Q: What does DFT-HSE06 give for a neutral vacant Fr site (Va_Fr) in Fr2AgInCl6 in #225 (40-atom simulation cell)?
A: The calculated maximum bandgap in the neighbourhood of the Fermi energy is 2.254 eV, the calculated HOMO-LUMO energy gap ΔE_HL is 0.000 eV and the maximum spin magnetic moment on a single atom is 0.087 Bohr magnetons.

Task: estimate the r2SCAN+rVV10 shifted to the HSE06 gap result for RbInTe2 in #140.
Answer: calculated E_onset − E_g 0.77 eV, direct-transition absorption onset at α = 10 × 10⁴ cm⁻¹ 2.88 eV, direct-transition absorption coefficient α(589 nm) 0.00 per μm and photovoltaic efficiency limit of a 0.5 μm film from direct optical transitions 7.1 %

Q: What does r2SCANh give for Hf15Ti7IrNbO48 in #35?
A: The calculated electronic band gap E_g with SOC included is 1.82 eV, the ρ is 7.97 g cm⁻³ and the formation energy with respect to competing phases is 59 meV/atom.

Task: estimate the r2SCAN+rVV10 result for Pd2RhSe6 in #12.
Answer: shortest Rh–Se distance 2.47 angstrom and shortest Pd–Se distance 2.48 angstrom

Task: estimate the DFT-r2SCAN result for Ti3WB4 in #6.
Answer: average Bader charge of Ti 1.40 e, average Bader charge of W 0.45 e and average Bader charge of B -1.16 e

Task: estimate the r2SCAN+rVV10 result for P-6m2 InSe(0001) covered by P4/mmm TiAl(110).
Answer: shortest film–substrate distance 2.53 angstrom and interface dipole potential step ΔV -0.879 eV

Q: What does r2SCAN+rVV10 with HSE06 band edges give for a N-for-Te substitution (N_Te) in defect chalcopyrite ZnAl2Te4 (remark: further charges may be stable)?
A: The unpaired electron number in the q = 0 state is 1 and the unpaired electron number in the q = -1 state is 0.00.

Q: What does DFT-r2SCAN give for Li2SeO4·H2O(10-1) surface in #4 (H termination above H, half a plane of O and LiO)?
A: The γ_surf is 0.30 J/m^2.

Task: estimate the DFT-HSE06 result for Sr5PbS6 in #12.
Answer: calculated E_gap 3.38 eV

Task: estimate the DFT-HSE06 result for a Cr-for-Ga substitution (Cr_Ga) in Ag2InGaS4 in #82.
Answer: (+1/0) defect level above the top of the valence band 0.37 eV, (+1/0) defect level below the bottom of the conduction band 1.46 eV, (0/-1) defect level above the top of the valence band 1.39 eV and (0/-1) defect level below the bottom of the conduction band 0.44 eV

Task: estimate the DFT-r2SCAN result for Ta5Ge3 in #140.
Answer: mean α_L (100 K) 5.4 ppm/K, mean α_L (200 K) 7.1 ppm/K, mean α_L (300 K) 7.6 ppm/K, mean α_L (400 K) 7.8 ppm/K, mean α_L (500 K) 7.9 ppm/K and mean α_L (700 K) 8.0 ppm/K

Q: What does DFT-r2SCAN give for EuAu2Si2(101) surface in #139 (half a plane of Eu termination above Au)?
A: The on-site magnetic moment μ of the outermost Eu atoms is 6.85 Bohr magnetons.

Q: What does DFT-r2SCAN give for YBiO4 in #13?
A: The vibrational free energy at 50 K is 60 meV/atom, the vibrational free energy at 100 K is 58 meV/atom, the vibrational free energy at 200 K is 48 meV/atom, the vibrational free energy at 298 K is 30 meV/atom, the vibrational free energy at 600 K is -63 meV/atom and the vibrational free energy at 1000 K is -243 meV/atom.

Task: estimate the r2SCAN+rVV10 result for C12H8CuN4O2 in #4.
Answer: calculated E_gap 1.29 eV

Task: estimate the DFT-PBEsol result for MgAs2O6 in #162 (uniaxially strained by -0.8% along [11-20]).
Answer: softest optical mode frequency at q = 0 (negative if unstable) 189.2 cm⁻¹

Task: estimate the r2SCANh result for Ca3Ga2Ge3O12 in Ia-3d.
Answer: volume 11.4 A^3/atom
In experiments on it, the volume is 11.51 Å³/atom (300 K, diffraction).